Simulation summary

## RbAu(N3)4 (C2/c, No. 15)
DFT-HSE06 results
calculated energy gap: 2.65 eV

## C12H6N2S4 (P2_1/c, No. 14)
r2SCAN+rVV10 results
shortest C–H bond length: 1.08 Å
shortest C–N bond length: 1.32 Å
distance between nearest carbon atoms: 1.37 Å
shortest C–S bond length: 1.71 Å

## Ta2Ni3Ga (P6_3/mmc, No. 194), (10-13) facet
DFT-r2SCAN results
specific surface energy: 2.51 J/m^2

## K2AgPbBr6 (P2_1/c, No. 14)
r2SCAN+rVV10 results
mean atoms-in-molecules (AIM) basin volume for K: 22.2 Å^3
mean atoms-in-molecules (AIM) basin volume for Ag: 18.2 Å^3
mean atoms-in-molecules (AIM) basin volume for Pb: 22.7 Å^3
mean atoms-in-molecules (AIM) basin volume for Br: 38.6 Å^3

## Cs2Mg3Te4 (Ibam, No. 72)
r2SCAN+rVV10 results
density: 4.19 g/cm^3
formation energy with respect to competing phases: -55 meV atom⁻¹
cohesive energy: 3.12 eV/atom

## α-Al2O3 (R-3c), Si on Al's site
DFT-HSE06 results
(1+/1-) charge transition level above the VBM: 7.04 eV
(1+/1-) charge transition level below the CBM: 1.06 eV

## spinel zinc manganite
r2SCAN+U and HSE06 results
wavenumber of the most intense infrared band: 505 cm^-1
integrated molar absorption coefficient of the strongest IR band: 2635 km/mol
total integrated IR intensity: 4568 km/mol
highest polar LO phonon frequency: 727 cm^-1

## K3TaTe2S2 (Fmm2)
r2SCAN+rVV10 results
energy spacing of the two uppermost valence bands: 0.32 eV

## Ta3Sn (Pm-3n, No. 223), -1.5% [111] uniaxial strain
DFT-r2SCAN results
lattice parameter a: 5.295 Å
density: 14.80 g/cm^3
mean nearest-neighbour distance: 2.725 Å
minimum distance from Sn to its nearest neighbors: 2.952 Å
maximum first-shell bond length around tin: 2.969 Å
experimental value: unstrained Ta3Sn (Pm-3n): a = 5.278 Å (X-ray diffraction)

## YPSe2S2 (P-1, No. 2)
DFT-HSE06 results
calculated energy gap: 2.21 eV

## silver pyrosulfate (P-1, No. 2)
DFT-r2SCAN results
Pugh's ductility index (B/G): 4.12
longitudinal wave speed c_L: 3.57 km s⁻¹
v_t: 1.53 km s⁻¹
Debye sound velocity v_D: 1.73 km s⁻¹
θ_D: 217 K
minimum lattice contribution to the thermal conductivity: 0.65 W m⁻¹ K⁻¹

## Zn2Al2O5 (R3m, No. 160)
DFT-r2SCAN results
bulk elastic modulus: 194 GPa

## amorphous Si65Ta13Y12Al10 oxide
a learned potential results
density: 3.271 g/cm^3
number density: 67.365 atoms/nm³
mean coordination number (CN) of cations: 4.440

## PbBe3O4 (Ama2)
DD-r2SCANH with spin-orbit coupling results
DD-r²SCANH direct–fundamental gap difference E_g,dir − E_g: 0.09 eV

## LaPSe (Pnma, No. 62)
r2SCAN+rVV10 results
mean atomic volume: 24.8 Å3/atom

## beta′-Mg9Si5, copper interstitial
the study of a defect (r2SCAN, against HSE06's band edges) results
defect formation energy for a midgap Fermi level, minimized over the allowed atomic chemical potentials: 0.59 eV
midgap interstitial formation energy E_form relative to the elemental phase: 0.31 eV

## BeZnS2 (Pmn21), (010) surface, 14.5 Å film
DFT-r2SCAN results
E_vac − E_VBM: 6.23 eV

## La3TaO7 (Cmmm)
DFT-r2SCAN results
remark: has imaginary modes
ε_∞: 4.41
refractive index (RI): 2.10
optical anisotropy Δn: 0.052
sub-gap reflectivity R: 0.126
electronic polarisability: 21.5 Å³ per formula unit
highest polar LO phonon frequency: 709 cm^-1

## H3CdSBr3 (P1)
rev-vdW-DF2 results
calculated energy gap: 2.30 eV

## CaCu3Mn2Ti2O12 (Im-3, No. 204), random alloy
r2SCAN+U results
mean atomic volume: 9.7 Å3/atom

## TaAs(103) deposited on ZnCN2(110)
r2SCAN+rVV10 results
d_min (film–substrate): 2.19 Å
interface dipole Δ: -0.60 eV

## β-copper niobate
DFT-r2SCAN results
Cu root mean square displacement (1D RMSD) at 298 K: 0.076 Å
Nb root mean square displacement (1D RMSD) at 298 K: 0.062 Å
O root mean square displacement (1D RMSD) at 298 K: 0.080 Å

## Ti4TaIr (C2/m, No. 12)
DFT-r2SCAN results
principal EFG component V_zz at the Ta site: 9.18 ×10²¹ V/m²
magnitude of C_Q(Ta): 703 MHz
position of the highest-frequency peak in the tantalum NQR spectrum: 150 MHz

## amorphous Hf58Zr23La19 oxide
r2SCAN+rVV10 results
remark: a learned potential made the glass; this method failed its lab check; its conductivities tend to be low
Allen-Feldman thermal conductivity at 600 K: 0.921 W m⁻¹ K⁻¹